DFT results

B20 chromium monosilicide | r²SCAN | zero point swelling 0.69 % of volume | volume at 300 K 12.47 Å³/atom | density at 300 K 5.33 g/cm³ | static bulk modulus 155 GPa | bulk modulus at 0 K 151 GPa | bulk modulus at 300 K 148 GPa [expt.: volume 12.33 Å³/atom (diffraction), density 5.43 g/cm³ (cubic, theoretical density)]